First-principles data

Q: What does hybrid DFT (HSE06) give for KLiSn2O2F6 [Pnma, orthorhombic]?
A: The theoretical E_gap with SO coupling is 4.86 eV and the decomposition energy (negative if stable) is 98 meV atom⁻¹.

Q: What does r2SCAN+rVV10 give for Y2ZrN2S2 [C2/m, monoclinic]?
A: The net magnetization is 0.00 μB/atom.

Q: What does DFT (r2SCAN) give for KAuAl2Te4 [I41/acd]?
A: The enthalpy of formation is -0.60 eV/atom.

Task: estimate the r2SCAN+rVV10 shifted to the HSE06 gap result for Rb2InHCl6 [Cm].
Answer: principal refractive index at 589 nm (25° from a) 1.70, index of refraction along b at a wavelength of 589 nm 1.71 and principal index of refraction at λ = 589 nm with vibration direction 14° from c 1.73

Task: estimate the hybrid DFT (HSE06) result for Cs6K3AlSb4 (0001) [P63/mmc, hexagonal] (outermost layer half a plane of Cs, subsurface Sb, from the bulk band edges).
Answer: surface EA 1.07 eV

Task: estimate the r2SCAN+rVV10 result for C15H20O3 [P21, monoclinic].
Answer: enthalpy of formation -0.20 eV/atom

Q: What does r2SCAN shifted to the HSE06 gap give for Na2Ti9O19 [C2/m, monoclinic]?
A: The refractive index extrapolated to infinite wavelength is 2.19, the high-frequency relative permittivity is 4.80, the refractive index at 589 nm is 2.27, the birefringence in the long-wavelength limit is 0.061, the birefringence at 589 nm is 0.069 and the Abbe coefficient is 21.

Task: estimate the DFT (r2SCAN) result for Au5Sn [R32].
Answer: lattice constant a 5.130 angstrom, unit cell dimension c 14.52 angstrom, mass per unit volume 16.61 g/cm^3, average nearest-neighbor distance 2.930 angstrom and average nearest-neighbor distance around Au (CN = 12) 2.962 angstrom
Experimentally, Au5Sn (R32) has a = 5.092, c = 14.333 Å (diffraction) and a density of 17.08 g/cm³ (ζ', hcp).

Task: estimate the DFT (r2SCAN) result for W3Al [Cmmm, orthorhombic].
Answer: D(EF) with spin-orbit interaction 0.41 per eV per atom and cohesive energy with SOC 6.59 eV/atom

Task: estimate the r2SCAN and r2SCAN+rVV10 result for Al2SnTe [I-42d, tetragonal] (remark: signs depend on the cell's orientation).
Answer: Pockels tensor component r63 (electronic part) 3.27 pm/V and Pockels tensor component r41 (electronic part) 3.19 pm/V

Q: What does r2SCAN+U+rVV10 give for CdMn5Br12 [C2/m, monoclinic]?
A: The enthalpy of formation is -1.22 eV/atom.

Q: What does PBEsol+SOC give for L21 MnPd2In?
A: The net magnetization is 1.05 μB/atom.

Task: estimate the DFT (r2SCAN) result for BaZnInSn2 [I-4m2, tetragonal].
Answer: K0 43 GPa

Q: What does r2SCAN+rVV10 give for LaRhTe [F-43m]?
A: The electron occupation of the 5d subshell per lanthanum atom is 2.3, the centroid of the occupied La 5d PDOS (E_VBM = 0) is -2.42 eV, the electron occupation of the 4f subshell per lanthanum atom is 0.2, the centroid of the occupied La 4f PDOS (E_VBM = 0) is -2.01 eV, the electron occupation of the 4d subshell per rhodium atom is 8.5 and the centroid of the occupied Rh 4d PDOS (E_VBM = 0) is -1.78 eV.

Task: estimate the DFT (r2SCAN) result for Fe4RuIr3 [I4/mmm, tetragonal].
Answer: quadrupole asymmetry parameter for iron 0.98, electric field gradient (EFG) Vzz at ruthenium nuclei 0.10 ×10²¹ V/m², quadrupole asymmetry parameter for ruthenium 0.00, Ru NQCC (absolute value) 1.16 MHz and highest Ru NQR frequency 0.348 MHz

Q: What does r2SCAN+rVV10 give for a rhombohedral titanium(III) oxide (0001)/cubic tin telluride (111) stack?
A: The shortest interfacial contact distance is 2.78 angstrom.